InOI (No. 59) by r2SCAN+rVV10 -> electron density-of-states effective mass 0.23 m_0, electron effective mass in the lightest direction 0.21 m_0, m*_e along the heaviest axis 0.29 m_0, vertical energy gap from the conduction band edge to the next band up 2.21 eV, density of states effective mass of holes m_dh 3.49 m_0, lowest hole effective mass in any crystal direction 0.37 m_0
marcasite-type OsP2 (Pnnm) by HSE06 -> theoretical energy gap 1.4 eV [experiment: optical gap 1.2 eV (ceramic, 298 K, approximate, sintered sample, diffuse reflectance)]
Ba2CuO2F2 (No. 139) by r2SCAN -> net magnetic moment μ 0.0 μB per atom
alpha-MoB2 (P6/mmm) by PBEsol -> incompressibility 320 GPa [experiment: bulk modulus 317 GPa (powder, synchrotron XRD in a diamond anvil cell to 32.1 GPa)]